Calculated properties

a learned potential, quasi-harmonic to first order, at constant pressure, on a structure that the potential relaxed and DFT didn't predicts that Pd$_{16}$S$_7$ [I$\bar{4}$3m] has a molar heat capacity C$_p$ at 300 K using a machine-learning force field of 536 J/(mol K). PBEsol, quasi-harmonic to first order, at constant pressure, with the electrons' part, if any gives LuCu4Ga [F-43m] a molar heat capacity C$_p$ at 300 K using the PBEsol functional of 147.0 J/(mol K). Experimentally, BaNiS2 (P4/nmm) has a Sommerfeld coefficient of 2.148 mJ/(mol K²) (below 8 K, by relaxation calorimetry, on single crystals). PBEsol+DMFT at 600 K with a fixed double counting predicts that BaNiS2 [P4/nmm] has a minimum of the magnetic-ion character at the VBM and at the CBM (DMFT, 0 if gapless or if the gap is set by a wide band) of 0.0 % and an electronic heat capacity coefficient by DMFT of 7.6 mJ/(mol K²). r²SCAN, harmonic, at constant volume predicts that RhSc$_2$Si$_2$ [P4/mbm] has an isochoric heat capacity at 298 K from r2SCAN harmonic lattice dynamics of 110.0 J/(mol K). a learned potential, harmonic, on a structure that the potential relaxed and DFT didn't predicts that Mg$_4$Sn$_4$Sr [P4/mmm] (element: Sr) has an upper edge divided by lower edge of the lowest-frequency gap in the phonon spectrum computed with a machine-learning force field (1 without a gap) of 1, a ZPE (MLIP) of 23.4 meV atom⁻¹, a S$_{vib}$ (298 K, MLIP) of 371.7 J/(mol K), a Sr-projected average phonon frequency ⟨ω⟩ (ML potential) of 77 cm-1 and a one-dimensional root-mean-square displacement of strontium at 298 K (MLIP) of 0.135 Å. a learned potential, harmonic, at constant volume, on a structure that the potential relaxed and DFT didn't predicts that GaLi$_5$Se$_4$ [I$\bar{4}$2m] has a harmonic phonon heat capacity at 298 K calculated with a machine-learned potential of 220 J/(mol K). DFT-PBEsol gives Heusler Pd$_2$ScSn [Fm$\bar{3}$m] a minimum optical phonon frequency ω$_{min}$ at the Γ point (imaginary modes negative) of 79.53 cm-1, an average linear CTE at 300 K of 15.05 ppm/K, a mode-averaged Grüneisen parameter at T = 300 K of 2.723, a C$_p$ at 300 K of 101.04 J/(mol K) and a S at 298.15 K of 166.92 J/(mol K). PET-OMAD-S (machine-learned potential) predicts that B$_8$Y$_3$Zr [P6/mmm] has an average linear CTE at 300 K of 7.557 ppm/K, a mode-averaged Grüneisen parameter at T = 300 K of 1.482, a C$_p$ at 300 K of 211.8 J/(mol K) and a S at 298.15 K of 171.5 J/(mol K). PBEsol+DMFT at 600 K gives CaO$_6$Ru$_2$Y [Amm2] (double counting: following, kelvin: 600) a minimum of the magnetic-ion character at the VBM and at the CBM (DMFT, 0 if gapless or if the gap is set by a wide band) of 0.0 % and an electronic heat capacity coefficient by DMFT of 54 mJ/(mol K²). PBEsol, quasi-harmonic to first order, at constant pressure gives AlGe$_3$Si$_6$ [I$\bar{4}$m2] a molar heat capacity C$_p$ at 300 K using the PBEsol functional of 214 J/(mol K). PBEsol, quasi-harmonic to first order, at constant pressure, with the electrons' part, if any gives As$_2$Dy$_2$Ni [R$\bar{3}$m] a molar heat capacity C$_p$ at 300 K using the PBEsol functional of 121.5 J/(mol K). PBEsol, quasi-harmonic to first order, at constant pressure, with the electrons' part, if any predicts that SbYZr [I4/mmm] has a molar heat capacity C$_p$ at 300 K using the PBEsol functional of 74.7 J/(mol K). PET-MAD, anharmonic (SCPH), at 300 K, on a structure that the potential relaxed and DFT didn't predicts that NaBe4P3 [P4/mmm] (temperature: 300) has a mean atomic volume at 300 K by SCPH with a machine-learned force field (MLFF) of 15.07 Å3/atom and a vibrational entropy at 300 K from SCPH with a machine-learning potential of 160.0 J/(mol K). PBEsol, harmonic gives Cs$_2$I$_6$Sn [Fm$\bar{3}$m] a vibrational entropy at 298 K (PBEsol) of 542.7 J/(mol K), a PBEsol frequency of the softest cell-doubling mode (negative values denote imaginary modes) of 10 cm-1, an ω$_{max}$(Γ) (PBEsol, no NAC) of 158 cm-1, a centroid of the PBEsol phonon density of states of 63 cm-1, a ZPE (PBEsol) of 11.7 meV atom⁻¹ and a ratio of upper to lower edge frequency of the lowest phonon band gap (PBEsol, 1 if no gap) of 1.19. r²SCAN, harmonic, at constant volume gives AlLi$_3$S$_4$Zn [P2$_1$] an isochoric heat capacity at 298 K from r2SCAN harmonic lattice dynamics of 193.5 J/(mol K). Measurements on CaCl2 (Pnnm) find a linear thermal expansion coefficient of 22.3 10⁻⁶/K (300 to 463 K) and a standard entropy of 25 cal/(mol K) (298 K). Measurements on CaCl2 (orthorhombic C35, Pnnm) find a heat capacity of 72.61 J/(mol K) (298 K). DFT (LDA) predicts that CaCl2 [Fm-3m] has a minimum optical phonon frequency ω$_{min}$ at the Γ point (imaginary modes negative) of 176.3 cm-1, an average linear CTE at 300 K of 22.00 ppm/K, a mode-averaged Grüneisen parameter at T = 300 K of 1.957, a C$_p$ at 300 K of 73.56 J/(mol K) and a S at 298.15 K of 100.80 J/(mol K).